{"formula": "tetragonal Na2O8IBr", "sg": "I-4m2", "xc": "r2SCAN", "volume [Å³/atom]": 15.5}
{"formula": "rhombohedral BaAl2PbO6", "sg": "R-3", "xc": "vdW-DF2", "volume [Å³/atom]": 16.4}
{"formula": "Cs2NiFeO4", "sg": "P-1", "xc": "HSE06", "volume [Å³/atom]": 18.4}
{"formula": "tetragonal YNiCdSi2", "sg": "I-4m2", "xc": "LAK", "volume [Å³/atom]": 17.8}
{"formula": "monoclinic Sc2Ir2Zn", "sg": "C2/c", "xc": "r2SCAN", "volume [Å³/atom]": 17.8}
{"formula": "monoclinic C12H15NO6", "sg": "P21", "xc": "r2SCAN+rVV10", "volume [Å³/atom]": 8.9}
{"formula": "tetragonal Cs2IrBr4Cl2", "sg": "I4/mmm", "xc": "r2SCAN+rVV10", "volume [Å³/atom]": 31.4}
{"formula": "rhombohedral SrU(BO3)2", "sg": "R-3", "xc": "r2SCAN+U", "volume [Å³/atom]": 13.5}
{"formula": "Ag2HfP2", "sg": "P-3m1", "xc": "LDA", "volume [Å³/atom]": 17.2}
{"formula": "Yb2MgS4 thiospinel", "xc": "r2SCAN", "volume [Å³/atom]": 23.8, "measured": "volume = 23.49 Å³/atom (diffraction)"}
{"formula": "orthorhombic AgCu2O4", "sg": "Imma", "xc": "PET-OMat-S (machine-learned potential)", "volume [Å³/atom]": 13.2}
{"formula": "hexagonal close-packed Zr", "xc": "PBEsol", "volume [Å³/atom]": 22.5, "measured": "volume = 23.28 Å³/atom (diffraction)"}
{"formula": "tetragonal Ag2CdSiSe4", "sg": "I-42m", "case": "+1% uniaxial strain along [001]", "xc": "r2SCAN", "volume [Å³/atom]": 25.8}
{"formula": "Y3Sc3Al2N8", "sg": "R3m", "xc": "r2SCAN+D3(BJ)-ATM", "volume [Å³/atom]": 11.7}
{"formula": "rhombohedral NaLi2MoF6", "sg": "R-3", "case": "-1.5% uniaxial strain along [0001]", "xc": "LC-ωPBE", "volume [Å³/atom]": 12.2}
{"formula": "tetragonal MgHfZn", "sg": "P4/nmm", "xc": "HSE06", "volume [Å³/atom]": 19.6}